Computed values

At the r2SCAN, of the electrons alone, at long wavelengths level, Bi2(CO3)2(SO4) (space group P-421m) shows a refractive index n of 1.733 and a double refraction of 0.247. At the r2SCAN, of the electrons alone, at long wavelengths level, La2MgSnO6 (space group P21/c, No. 14) shows a refractive index n of 2.057 and a double refraction of 0.036. At the r2SCAN, of the electrons alone, at long wavelengths level, barium titanate (space group C2221, No. 20) shows a refractive index n of 2.205 and a double refraction of 0.177. In experiments on BaTiO3 (P4mm), the size of the birefringence is 0.097 (single crystal, at 450 nm). In experiments on BaTiO3 (perovskite), the refractive index is 2.4 (single crystal, n0). At the r2SCAN, of the electrons alone, at long wavelengths level, Li2PbGeS4 (space group P4122, No. 91) shows a refractive index n of 3.449 and a double refraction of 0.649. At the r2SCAN, of the electrons alone, at long wavelengths level, Nd2Zr2O7 (space group Fd-3m) shows a refractive index n of 2.108 and a double refraction of 0.000. According to r2SCAN, of the electrons alone, at long wavelengths, calcium perrhenate (space group P4/nnc, No. 126) has a refractive index n of 1.621 and a double refraction of 0.026. At the r2SCAN, of the electrons alone level, CsLiHfTe3 (space group Cmcm, No. 63) shows a refractive index n of 2.872 and a double refraction of 1.020. According to r2SCAN, of the electrons alone, at long wavelengths, CsTaWO6 (space group R3m) has a refractive index n of 2.177 and a double refraction of 0.153. According to r2SCAN, of the electrons alone, at long wavelengths, cotunnite strontium fluoride has a refractive index n of 1.520 and a double refraction of 0.004. Measurements on it find a refractive index of 1.482 (at 589 nm, cation coordination 9, mean if anisotropic). According to r2SCAN, of the electrons alone, at long wavelengths, PbCu2SnTe3 (space group Pnma, No. 62) has a refractive index n of 4.583 and a double refraction of 0.802. According to r2SCAN, of the electrons alone, at long wavelengths, perovskite barium zirconium sulfide (space group Pnma, No. 62) has a refractive index n of 2.869 and a double refraction of 0.022. According to r2SCAN, of the electrons alone, at long wavelengths, MgCdGeSe4 (space group Pnma, No. 62) has a refractive index n of 2.622 and a double refraction of 0.147. At the r2SCAN, of the electrons alone, at long wavelengths level, Bi4MgNb2O12 (space group Fmm2, No. 42) shows a refractive index n of 2.310 and a double refraction of 0.087. According to r2SCAN, of the electrons alone, at long wavelengths, Rb2Hf2SnO7 (space group P-1, No. 2) has a refractive index n of 1.777 and a double refraction of 0.236. At the r2SCAN, of the electrons alone, at long wavelengths level, Na8HfMo6O24 (space group P21/c, No. 14) shows a refractive index n of 1.711 and a double refraction of 0.042. At the r2SCAN, of the electrons alone, at long wavelengths level, Li4NBr (space group R-3m, No. 166) shows a refractive index n of 1.987 and a double refraction of 0.023. According to r2SCAN, of the electrons alone, at long wavelengths, KWO2N (space group P4mm, No. 99) has a refractive index n of 2.090 and a double refraction of 0.284. According to r2SCAN, of the electrons alone, at long wavelengths, PbO (space group P4/nmm) has a refractive index n of 2.356 and a double refraction of 0.082. Measurements on PbO (P4/nmm) find a refractive index of 2.61 (litharge) and a size of the birefringence of 0.13 (litharge, at 671 nm, ordinary minus extraordinary index, Li light). At the r2SCAN, of the electrons alone, at long wavelengths level, V2O5 (space group Cmcm) shows a refractive index n of 2.631 and a double refraction of 0.251. Experimentally, V2O5 (Pmmn) has a refractive index of 2.42. According to r2SCAN, of the electrons alone, at long wavelengths, Tl(CN)2 (space group I41/a) has a refractive index n of 1.634 and a double refraction of 0.006. According to PBEsol, of the electrons alone, at long wavelengths, barium thiocyanate (space group Pnnm, No. 58) has a refractive index n of 1.820 and a double refraction of 0.556. According to r2SCAN, of the electrons alone, at long wavelengths, lithium gallate (space group I-42d, No. 122) has a refractive index n of 1.769 and a double refraction of 0.045. Experimentally, LiGaO2 (Pna21) has a refractive index of 1.6955 (single crystal, at 2600 nm, least principal value). At the r2SCAN, of the electrons alone, at long wavelengths level, thallium hexafluorosilicate (space group Fm-3m, No. 225) shows a refractive index n of 1.590 and a double refraction of 0.000. As measured, Tl2SiF6 (Fm-3m) has a refractive index of 1.546 (powder, at 589 nm, grain immersion in white light). At the r2SCAN, of the electrons alone, at long wavelengths level, KNbWO6 (space group Ima2, No. 46) shows a refractive index n of 2.069 and a double refraction of 0.168. According to r2SCAN, of the electrons alone, at long wavelengths, eitelite Na2Mg(CO3)2 has a refractive index n of 1.553 and a double refraction of 0.149. Experiment gives it a refractive index of 1.605 (eitelite, at 589 nm, in the basal plane). At the r2SCAN, of the electrons alone level, BSeS (space group Aea2, No. 41) shows a refractive index n of 2.836 and a double refraction of 0.435. According to r2SCAN, of the electrons alone, at long wavelengths, rhombohedral cesium germanium chloride (space group R3m, No. 160) has a refractive index n of 1.879 and a double refraction of 0.048. According to r2SCAN, of the electrons alone, at long wavelengths, Rb2CdF4 (space group I4/mmm, No. 139) has a refractive index n of 1.468 and a double refraction of 0.002. According to r2SCAN, of the electrons alone, at long wavelengths, KTaMo2O9 (space group Cm, No. 8) has a refractive index n of 2.115 and a double refraction of 0.170. At the r2SCAN, of the electrons alone, at long wavelengths level, cubic distrontium silicide shows a refractive index n of 3.060 and a double refraction of 0.000. According to r2SCAN, of the electrons alone, at long wavelengths, Na3Th(PO4)(P2O7) (space group P-1, No. 2) has a refractive index n of 1.653 and a double refraction of 0.026. According to r2SCAN, of the electrons alone, Na2CuP (space group Cmcm) has a refractive index n of 2.957 and a double refraction of 1.098.